DFT results

Q: What does DFT (PBEsol) give for W<sub>3</sub>Ge<sub>2</sub>Si<sub>4</sub> (Fmm2, no. 42) (+1.6% biaxial strain in the (010) plane) (remark: doubtful)?
A: The mean density of states in a window of roughly ±0.2 eV centred on E<sub>F</sub> is 0.157 states/eV per atom.

Q: What does DFT (PBE) give for YPt2 (Fd-3m)?
A: The mean density of states in a window of roughly ±0.2 eV centred on E<sub>F</sub> is 0.544 states/eV per atom.

When unstrained Al (Fm-3m) is measured, the plasma energy is 14.8 eV and the product of resistivity and mean free path is 7.6 10⁻¹⁶ Ω m² (single crystal, by Fuchs' model, residual resistivity against thickness).
Q: What does DFT (r2SCAN) give for aluminium (Al) (+1% biaxial strain in the (110) plane)?
A: The mean density of states in a window of roughly ±0.2 eV centred on E<sub>F</sub> is 0.369 states/eV per atom, the ⟨v<sub>F</sub>⟩ is 14.98 10⁵ m/s, the free-carrier plasma energy averaged over all directions is 12.39 eV and the (ρλ)_avg over directions is 5.315 10⁻¹⁶ Ω m².

Task: estimate the DFT (PBE) result for HfRh3 (Pm-3m).
Answer: mean density of states in a window of roughly ±0.2 eV centred on E<sub>F</sub> 0.853 states/eV per atom and ⟨v<sub>F</sub>⟩ 4.414 10⁵ m/s